Crystal & Symmetry & Case & Theory & Remark & Result & experiment \\
\hline
SnMgSi$_4$O$_{10}$ & P4/ncc & - & DFT (r2SCAN) & has imaginary modes & softest phonon mode frequency (negative if unstable) -46 1/cm; max. phonon frequency 1239 1/cm; highest LO phonon frequency at Γ 1239 1/cm & - \\
AgCoF$_5$ (silver cobalt fluoride) & C2/c & (0 0 1) slab, top layer half a plane of F, then F and F & r2SCAN+U & - & site-projected magnetic moment of the outermost Co atoms 2.99 Bohr magnetons; site-projected magnetic moment of the outermost Ag atoms 0.51 Bohr magnetons & - \\
BaMgPd$_2$O$_6$ (barium magnesium palladium oxide) & P$\bar{3}$1m & - & DFT (r2SCAN) & - & mean atomic volume 14.6 Å³ per atom & - \\
MgP$_4$ (magnesium tetraphosphide) & P2$_1$/c & $\mathrm{Si_{P}}$ center, 4e site, x = 0.4, y = 0.61, z = 0.1, in the growth limit that most favours the defect & r2SCAN with HSE06 band edges & - & defect formation energy at the valence band maximum (q = 0) 1.52 eV; defect formation energy at the valence band maximum (q = -1) 1.62 eV & - \\
UCuPO & P4/nmm & - & DFT (r2SCAN) & - & electric field gradient (EFG) V$_{zz}$ at copper nuclei 0.52 ×10²¹ V/m²; η of the EFG at Cu 0.00; unsigned quadrupole coupling constant (QCC) of Cu 2.75 MHz; highest Cu NQR frequency 1.38 MHz; electric field gradient (EFG) V$_{zz}$ at phosphorus nuclei 0.122 ×10²¹ V/m²; η of the EFG at P 0.00 & - \\
K$_2$TlIrBr$_6$ (potassium thallium iridium bromide) & R$\bar{3}$ & - & r2SCAN+rVV10 & - & m$_h$* (ab plane) 2.6 m_e; m$_h$* along c 2.5 m_e & - \\
AgPt & P4/nmm & - & SCAN & - & theoretical E$_g$ 0.00 eV & - \\
B$_4$NP$_2$As & P3m1 & at 7.5 GPa & GFN1-xTB (tight binding) & - & mean atomic volume 10.4 Å³ per atom & - \\
amorphous La46Hf36Si18 oxide & - & - & r2SCAN+rVV10 & a learned potential made the glass & 300 K min. thermal conductivity (Cahill-Pohl) 0.79 W m⁻¹ K⁻¹; high-temperature limit of the Cahill-Pohl minimum thermal conductivity 0.86 W m⁻¹ K⁻¹; longitudinal sound velocity 4.53 km/s; shear wave speed 2.30 km/s & - \\
NbHfSi$_2$O$_7$ & C2 & - & DFT-PBEsol & - & softest optical mode frequency at q = 0 (negative if unstable) 121.5 1/cm & - \\
Ba$_2$GaSnAs (barium gallium tin arsenide) & P2$_1$/m & (1 0 $\bar{1}$) slab, top layer Sn, then Ba & r2SCAN+rVV10 & - & surface energy γ 0.52 J/m^2 & - \\
calcite-type titanium(III) borate & - & - & r2SCAN+rVV10 & - & magnetic moment 0.20 μB/atom & - \\
TaCu$_3$Te$_2$S$_2$ & Cmm2 & - & DFT (r2SCAN) & - & bulk modulus K 39 GPa & - \\
YAlIrO$_6$ (yttrium aluminum iridium oxide) & P$\bar{3}$1c & - & DFT (r2SCAN) & - & splitting between the top valence band and the next same-spin band 0.10 eV & - \\
wurtzite-derived Mg$_2$PN$_3$ & - & $\mathrm{Va_{Mg}}$ center & r2SCAN with HSE06 band edges & further charges may be stable & zero-phonon energy for electron capture at a centre of charge -1 3.45 eV; lattice relaxation energy for electron capture by the -1 charge state 0.96 eV; average phonon energy for electron capture in charge state -1 81 meV; lower limit of the Huang-Rhys parameter for electron capture at q = -1 11.9; configuration-coordinate crossing-point barrier for electron capture by the -1 charge state 1.60 eV; luminescence band maximum for radiative capture of an electron by the defect with charge -1 2.48 eV & - \\
Ho$_3$Co$_2$Ge$_4$ (holmium cobalt germanide) & C2/m & - & DFT (r2SCAN) & - & modulus of elasticity in shear 62 GPa; elastic modulus 154 GPa & - \\
Mg$_3$MnNi$_8$ intermetallic & R3m & - & r2SCAN+SOC & - & magnetic anisotropy energy (MAE) -0.0057 meV per magnetic atom; magnetization due to electron spin 0.58 T & - \\
ordered Mo$_{0.5}$W$_{0.5}$Fe$_4$ & Cmmm & - & DFT-PBEsol & doubtful: it relaxed to a cell whose proportions differ from the given one's by over 8% & heat of formation 0.05 eV per atom & - \\
tantalum(V) nitride (001) (Cmcm) with a KHoS$_2$ (0001) (R$\bar{3}$m) overlayer & - & - & r2SCAN+rVV10 with HSE06 band edges & 4f levels left out & valence band offset ΔE$_v$ (positive if lower in Ta$_3$N$_5$) 0.39 eV; conduction band offset ΔE$_c$ (positive if lower in Ta$_3$N$_5$) 1.34 eV & - \\
SrMgPaN$_3$ (strontium magnesium protactinium nitride) & P2$_1$/m & - & r2SCAN+SOC & - & spin-splitting energy ΔE (VB) 0.00 meV; valence-band spin-splitting strength α$_v$ 0.00 eV Å; conduction-band spin splitting 0.00 meV; spin-splitting coefficient α for conduction electrons 0.00 eV Å & - \\
Ti$_3$Ru$_4$Ge$_4$ (titanium ruthenium germanide) & Immm & - & DFT (r2SCAN) & - & heat of formation -0.44 eV per atom & - \\
CaIrGe$_2$ (calcium iridium germanide) & Cmcm & - & DFT (r2SCAN) & - & magnetic moment 0.00 μB/atom & - \\
V$_8$AlGe$_2$ (vanadium aluminum germanide) & C2/m & (1 1 0) slab, film 7.9 angstroms in thickness & DFT (r2SCAN) & - & density of states within about 0.2 eV of the Fermi energy 0.950 states/eV per atom & - \\
TiNb$_3$S$_6$ (titanium niobium sulfide) & P6$_3$22 & - & DFT (r2SCAN) & - & heat of formation -1.47 eV per atom & - \\
amorphous (La$_2$O$_3$)$_{0.46}$(ZrO$_2$)$_{0.234}$(HfO$_2$)$_{0.175}$(TiO$_2$)$_{0.131}$ & - & - & r2SCAN+rVV10 & a learned potential made the glass & 300 K min. thermal conductivity (Cahill-Pohl) 0.80 W m⁻¹ K⁻¹; high-temperature limit of the Cahill-Pohl minimum thermal conductivity 0.88 W m⁻¹ K⁻¹; longitudinal sound velocity 4.79 km/s; shear wave speed 2.44 km/s & - \\
Be$_4$Cd$_2$Se$_3$Te$_3$ & P3m1 & (0001) plane strained biaxially by +2.4% & CAM-B3LYP & - & theoretical E$_g$ 4.10 eV & - \\
IrAgBi$_6$ intermetallic & C2/m & - & r2SCAN+rVV10 & - & worst-axis ρ$_{0λ}$ 36.0 ×10⁻¹⁶ Ω m² & - \\
C17H14O3 & P-1 & - & r2SCAN+rVV10 & - & mean atoms-in-molecules (AIM) charge on C 0.15 e; mean atoms-in-molecules (AIM) charge on H 0.07 e; mean atoms-in-molecules (AIM) charge on O -1.16 e & - \\
CsNpF4 & Pnma & - & r2SCAN+U & - & Np-site μ$_{spin}$ magnitude (incl. SOC) 3.31 Bohr magnetons & - \\
h-BN & P63/mmc & at 300 K & r2SCAN+rVV10 & - & lattice contribution to the thermal conductivity parallel to a 350 W m⁻¹ K⁻¹; LTC along the b-axis 350 W m⁻¹ K⁻¹; lattice thermal conductivity along the c axis 7.6 W m⁻¹ K⁻¹ & thermal conductivity 390 W/(m K) (h-BN, in the basal plane, 298 K), thermal conductivity 4.8 W/(m K) (along c, 295 K, time-domain thermoreflectance) \\
N$_2$H$_7$GaF$_4$ & C2/m & - & hybrid DFT (HSE06) & - & ε$_∞$ 2.18; RI 1.48; n$_{max}$ − n$_{min}$ 0.012; sub-bandgap reflectance 0.037; electronic contribution to the polarizability 7.35 Å³ per formula unit & - \\
Al$_8$PAs$_3$Sb$_4$ & Pm & neutral $\mathrm{Va_{Al}}$ center (site 5 of 8), 32-atom simulation cell & SOGGA & doubtful & total spin magnetic moment of the cell 0.442 Bohr magnetons; maximum atom-resolved spin moment 0.068 Bohr magnetons & - \\